Calculated properties

orthorhombic Hf2AuN [Cmcm] / r2SCAN / energy above the convex hull: 0.0 meV atom⁻¹ / E$_{coh}$: 6.51 eV per atom / total density of states (TDOS) at E$_{F}$: 0.25 per eV per atom / γ$_{band}$: 2.40 mJ/(mol K²) / calculated density: 15.23 g/cc / energy of formation including the spin-orbit interaction: -1.294 eV per atom
WRu2Li [Fm-3m] / PBEsol+DMFT / Sommerfeld parameter γ: 7.264 mJ/(mol K²)
Ca7Al10 [R-3m] / r2SCAN / energy above the convex hull: 8 meV atom⁻¹ / E$_{coh}$: 3.29 eV per atom / total density of states (TDOS) at E$_{F}$: 0.31 per eV per atom / γ$_{band}$: 12.2 mJ/(mol K²) / calculated density: 2.20 g/cc
Ni$_{3}$S$_{2}$ [R32, #155] / r2SCAN / energy above the convex hull: 0.0 meV atom⁻¹ / E$_{coh}$: 4.41 eV per atom / total density of states (TDOS) at E$_{F}$: 0.40 per eV per atom / γ$_{band}$: 4.75 mJ/(mol K²) / calculated density: 6.07 g/cc; vs experiment: cohesive energy 4.3 eV per atom, Sommerfeld coefficient 8.1 mJ/(mol K²) (at low temperatures, by heat-pulse calorimetry), density 5.87 g/cm³ (hexagonal, 298 K)